Values from experiment

TbPS4 (I41/acd, Z = 16, diffraction) | experimental | unit cell volume 2180 Å³
Fe2O3 (hematite, R-3c, hexagonal axes, 30 atoms per cell) | experimental | unit cell volume 303 Å³